{"formula": "Sr4SeSBr4", "sg": "C2/m, monoclinic", "xc": "r2SCAN+rVV10", "volume [Å³/atom]": 33.2}
{"formula": "Rb3TbDy2O6", "sg": "C2/m, monoclinic", "xc": "DFT-r2SCAN", "remark": "4f levels left out", "energy above hull [meV/atom]": 1, "density [g/cm³]": 6.76}
{"formula": "2H-molybdenum diselenide", "sg": "P63/mmc, hexagonal", "case": "mobile holes (h⁺)", "xc": "HSE06 + SOC", "highest power factor over relaxation time (with a coefficient of at least 100 microvolt per K, 300 K) [×10¹⁰ W/(m K² s)]": 4.4, "highest power factor over relaxation time (with a coefficient of at least 100 microvolt per K, 600 K) [×10¹⁰ W/(m K² s)]": 21}
{"formula": "PtTe15O48", "sg": "R-3, rhombohedral", "xc": "r2SCANh", "remark": "the magnetic order is undecided", "largest atomic moment [μB]": 0.51, "magnetisation [T]": 0.03}
{"formula": "Co5Ni2Ga", "sg": "Amm2, orthorhombic", "xc": "DFT-r2SCAN", "net magnetic moment [μB/atom]": 1.21}
{"formula": "Sr4CoO6", "sg": "R-3c", "xc": "r2SCAN+U", "quadrupole coupling size (O) [MHz]": 6.75, "highest NQR line (O) [MHz]": 1.99}
{"formula": "Y3Cu2Zn", "sg": "P4/mmm, tetragonal", "xc": "DFT-r2SCAN", "remark": "metallic, and in good metals electrons carry most of the heat", "electronic thermal conductivity by Wiedemann Franz at 300 K [W/(m K)]": 21, "bulk over shear modulus": 1.99, "longitudinal sound speed [km/s]": 4.48, "transverse sound speed [km/s]": 2.46, "mean sound speed [km/s]": 2.74, "Debye temperature [K]": 294, "minimum lattice thermal conductivity [W/(m K)]": 0.68}
{"formula": "La3Ni2As2N3", "sg": "I4/mmm", "xc": "DFT-r2SCAN", "remark": "metallic, and in good metals electrons carry most of the heat", "bulk over shear modulus": 1.96, "longitudinal sound speed [km/s]": 5.61, "transverse sound speed [km/s]": 3.09, "mean sound speed [km/s]": 3.44, "Debye temperature [K]": 403, "minimum lattice thermal conductivity [W/(m K)]": 1.0}
{"formula": "Sc5IrZn4", "sg": "P4/mmm, tetragonal", "xc": "DFT-r2SCAN", "shear modulus [GPa]": 34.3, "Young's modulus [GPa]": 91.8, "Poisson ratio": 0.34, "density [g/cm³]": 6.24, "hydrostatic bulk modulus [GPa]": 95.0, "universal anisotropy index": 11}
{"formula": "Ag2CuTaTe4", "sg": "P-42m, tetragonal", "case": "CB electrons", "xc": "r2SCAN + SOC", "remark": "The undoped crystal's own electrons and holes change the coefficient by 10 μV/K or more up to 10¹⁸ per cm³ at 900 K, and the second set's often at heavier doping and lower temperature too. Those values hang on the gap, and on giving electrons and holes the same relaxation time. r2SCAN usually makes a gap too narrow. HSE06 gives these bands a gap of 1.63 eV", "highest power factor over relaxation time (300 K) [×10¹⁰ W/(m K² s)]": 11, "highest power factor over relaxation time (600 K) [×10¹⁰ W/(m K² s)]": 23, "highest power factor over relaxation time (900 K) [×10¹⁰ W/(m K² s)]": 29}
{"formula": "vanadium aluminum carbide MAX phase", "sg": "P63/mmc, hexagonal", "case": "(10-10) face, outermost layer Al (out of V2Al), subsurface 2 V (out of V2Al) and 2 C", "xc": "DFT-r2SCAN", "outer atoms move out from slab middle (Al) [Å]": -0.14}
{"formula": "ZnSnAsP", "sg": "I212121, orthorhombic", "case": "H at an interstitial site (H(i)), growth conditions most conducive to defect formation", "xc": "r2SCAN with HSE06 band edges", "formation energy with Fermi level in mid gap [eV]": 1.43}
{"formula": "Rb2In7Bi", "sg": "P-4m2", "xc": "DFT-r2SCAN", "plasma frequency [eV]": 3.60, "rms Fermi velocity [×10⁵ m/s]": 7.08, "resistivity times mean free path [×10⁻¹⁶ Ω m²]": 29.0, "lowest plasma frequency [eV]": 1.58, "highest plasma frequency [eV]": 4.27, "resistivity times mean free path along best axis [×10⁻¹⁶ Ω m²]": 20.9}
{"formula": "Ba2In6Sn", "sg": "P-3m1, trigonal", "xc": "DFT-r2SCAN", "mean Bader charge (Ba) [e]": 1.18, "mean Bader charge (In) [e]": -0.32, "mean Bader charge (Sn) [e]": -0.44}
{"formula": "ZnSnAsSb", "sg": "I212121, orthorhombic", "xc": "vdW-DF2", "volume [Å³/atom]": 32.4}
{"formula": "Ba5Hf4TaN10", "sg": "P4/n, tetragonal", "xc": "r2SCAN+rVV10", "net magnetic moment [μB/atom]": 0.00}
{"formula": "Mg3AlGaO6", "sg": "R3m, rhombohedral", "xc": "DFT-PBEsol", "remark": "without LO-TO splitting", "highest zone-center phonon frequency [cm-1]": 695}
{"formula": "Be8SeO7", "sg": "P3m1", "xc": "DFT-PBEsol", "volume [Å³/atom]": 8.0}
{"formula": "LaGe", "sg": "Pnma", "case": "Ge migration by the vacancy mechanism, path: the easiest", "xc": "r2SCAN on a learned potential's paths", "migration barrier [eV]": 0.77}
{"formula": "I41/amd Mo2N(001) on P21/c XeF3(11-1)", "xc": "r2SCAN+rVV10", "shortest distance across [Å]": 1.87, "interface dipole [eV]": -3.38}
{"formula": "La2Rh2Ga", "sg": "C2/c", "xc": "DFT-r2SCAN", "electrons per atom (filled shells, Ga 4s)": 1.2, "band centre from the Fermi level (filled shells, Ga 4s) [eV]": -6.70, "electrons per atom (filled shells, Ga 4p)": 2.0, "band centre from the Fermi level (filled shells, Ga 4p) [eV]": -2.39}
{"formula": "MgZn2Cl6", "sg": "C2/m, monoclinic", "xc": "PET-OMat-S+D3(BJ) (machine-learned potential)", "lowest optical phonon at the zone centre (negative if imaginary) [cm⁻¹]": 61.76}
{"formula": "Sb2Te3", "sg": "Fdd2", "xc": "DFT (LDA)", "shear modulus (Hill average) [GPa]": 14.66, "Young's modulus (Hill average) [GPa]": 37.51, "Poisson's ratio (Hill average)": 0.280, "longitudinal speed of sound in a polycrystal [km/s]": 2.670, "transverse speed of sound in a polycrystal [km/s]": 1.477, "elastic Debye temperature [K]": 156.0, "experimental value": "Sb2Te3 (R-3m): shear modulus = 18 GPa (polycrystal, 300 K, resonant ultrasound), Young's modulus = 45 GPa (polycrystal, 300 K, resonant ultrasound), longitudinal speed of sound = 2900 m/s (bulk reference value), transverse speed of sound = 1.75 km/s (polycrystal, 300 K, resonant ultrasound); Sb2Te3 (phase not stated): Debye temperature = 160 K (80 K)"}
{"formula": "RbK3Mo2O8", "sg": "P-3m1, trigonal", "xc": "DFT-r2SCAN", "energy above hull [meV/atom]": 53, "cohesive energy [eV/atom]": 4.89, "density [g/cm³]": 3.11}
{"formula": "Si0.4Ti0.6O2 in contact with GaN", "xc": "r2SCAN with hybrid band edges", "remark": "a learned potential made the glass; this method failed a lab check: barrier for electrons", "electron barrier [eV]": 1.496}
{"formula": "CuAu6In2", "sg": "P42/mnm, tetragonal", "xc": "DFT-r2SCAN", "field gradient Vzz (Cu) [×10²¹ V/m²]": -2.05, "field gradient's asymmetry (Cu)": 0.43, "quadrupole coupling size (Cu) [MHz]": 10.9, "highest NQR line (Cu) [MHz]": 5.62, "field gradient Vzz (In) [×10²¹ V/m²]": -2.60, "field gradient's asymmetry (In)": 0.97}
{"formula": "GeTiO3", "sg": "P4mm", "case": "at 12 GPa", "xc": "HSE06+BSE", "binding energy of the lowest direct exciton [eV]": 0.323, "refractive index at 589 nm with excitons": 2.692}
{"formula": "cadmium diphosphide (CdP2)", "sg": "I4122, tetragonal", "case": "mobile holes (h⁺)", "xc": "r2SCAN + SOC", "remark": "The undoped crystal's own electrons and holes change the coefficient by 10 μV/K or more up to 10¹⁸ per cm³ at 900 K, and the second set's often at heavier doping and lower temperature too. Those values hang on the gap, and on giving electrons and holes the same relaxation time. r2SCAN usually makes a gap too narrow. HSE06 gives these bands a gap of 1.36 eV", "highest power factor over relaxation time (300 K) [×10¹⁰ W/(m K² s)]": 7.9, "highest power factor over relaxation time (600 K) [×10¹⁰ W/(m K² s)]": 22, "highest power factor over relaxation time (900 K) [×10¹⁰ W/(m K² s)]": 38}
{"formula": "Ba4CaCu2O6(CO3)", "sg": "Amm2", "xc": "DFT-r2SCAN", "largest Pockels coefficient [pm/V]": 0.97, "largest n3r [pm/V]": 7.24, "largest n3r over the permittivity along the field [pm/V]": 0.52}
{"formula": "AgCuCdSiS4", "sg": "I-4, tetragonal", "case": "Al-for-Si substitution (Al(Si))", "xc": "r2SCAN with HSE06 band edges", "unpaired electrons (charge 0)": 1, "unpaired electrons (charge -1)": 0.00}
{"formula": "Zn4Si3GeN8", "sg": "P1, triclinic", "case": "1.5 GPa", "xc": "DFT-r2SCAN", "remark": "without LO-TO splitting", "highest zone-center phonon frequency [cm-1]": 926}
{"formula": "Ti7Al", "sg": "P4/mmm, tetragonal", "xc": "DFT-PBEsol", "density [g/cm³]": 4.571, "mean distance to the nearest neighbour [Å]": 2.829, "lattice constant a [Å]": 5.819, "lattice constant c [Å]": 3.885, "mean distance from the Ti site to its first shell of neighbours [Å]": 2.927}